DFT results

Within r²SCAN+rVV10, ZrSnO3 (R-3) (remark: without LO-TO splitting) is found to have a highest zone-center phonon frequency of 674 cm-1.
InSb-IV (Cmcm, orthorhombic) (+2.4% uniaxial strain along [100]) was studied in PET-OMat-S (machine-learned potential) (remark: doubtful: it relaxed to a cell whose proportions differ from the given one's by over 8%; without LO-TO splitting), where its highest zone-center phonon frequency equals 145 cm-1. In the lab, unstrained InSb (zincblende, F-43m) shows a highest zone-centre phonon of 179.6 cm⁻¹ (300 K, polarized micro-Raman).